Ba$_{3}$Ac$_{2}$Sb$_{2}$Se$_{3}$ [R3m] by r²SCAN+rVV10 => magnetic moment 0.00 μB per atom
LuOI [Cmcm] by r²SCAN+D4 => volume 27.1 Å³ per atom; vs measured: LuOI (P4/nmm): volume 22.80 Å³/atom (293 K, diffraction)
Cs6Ni2O7 [P-1] by r²SCAN+rVV10 => volume 22.2 Å³ per atom
BaLaMnH$_{6}$ [F$\bar{4}$3m] by r2SCAN meta-GGA => formation energy -0.50 eV per atom